Simulation summary

| formula | symmetry | case | theory | result | observed |
|---|---|---|---|---|---|
| In3GaAlSb5 | Imm2 | - | r²SCAN | cell length a 4.519 angstrom; b lattice parameter 4.520 angstrom; cell parameter along the c axis 32.04 angstrom; crystal density 5.329 g cm⁻³; average nearest-neighbour interatomic distance 2.745 angstrom | - |
| rock salt silver fluoride | - | - | r2SCAN+D3 | cell length a 4.893 angstrom | a = 4.92 Å (cF8) |
| LuAgMo2O8 | P-3m1 | at 5 GPa | HSE06 | cell length a 5.844 angstrom; cell parameter along the c axis 6.292 angstrom; crystal density 5.378 g cm⁻³; average nearest-neighbour interatomic distance 1.836 angstrom; shortest bond length from Ag to its first coordination sphere 2.481 angstrom; maximum first-shell bond length around silver 2.481 angstrom | - |
| Mg5PrY2 | I4/mmm | under an applied pressure of 4.5 GPa | GGA-PBEsol | cell length a 5.090 angstrom; cell parameter along the c axis 14.46 angstrom; crystal density 3.903 g cm⁻³; average nearest-neighbour interatomic distance 3.077 angstrom; shortest bond length from Pr to its first coordination sphere 3.088 angstrom; maximum first-shell bond length around praseodymium 3.088 angstrom | - |
| Sr2MgSe3 | Immm | - | r²SCAN | cell length a 4.217 angstrom; b lattice parameter 6.139 angstrom; cell parameter along the c axis 12.74 angstrom; crystal density 4.396 g cm⁻³; average nearest-neighbour interatomic distance 2.919 angstrom; mean Sr–neighbor distance (6 nearest neighbors) 3.079 angstrom | - |
| TiSi2-type RuAl2 | - | -1% (001) biaxial strain | r²SCAN | cell length a 4.659 angstrom; b lattice parameter 7.900 angstrom; cell parameter along the c axis 8.826 angstrom; crystal density 6.340 g cm⁻³; average nearest-neighbour interatomic distance 2.573 angstrom; shortest bond length from Ru to its first coordination sphere 2.573 angstrom | RuAl2 (Fddd): a = 4.716, b = 8.011, c = 8.788 Å (powder, X-ray Rietveld refinement, on the paper's own axes); unstrained RuAl2 (Fddd): density = 6.206 g/cm³ (X-ray) |
| HgZn4S5 | I-4 | +0.8% biaxial strain in the (001) plane | r²SCAN | cell length a 8.740 angstrom; cell parameter along the c axis 5.446 angstrom; crystal density 4.970 g cm⁻³; average nearest-neighbour interatomic distance 2.362 angstrom; shortest bond length from Zn to its first coordination sphere 2.339 angstrom; maximum first-shell bond length around zinc 2.351 angstrom | - |
| La3ScS | Pm-3m | - | r²SCAN | cell length a 5.580 angstrom; crystal density 4.719 g cm⁻³; average nearest-neighbour interatomic distance 3.021 angstrom | - |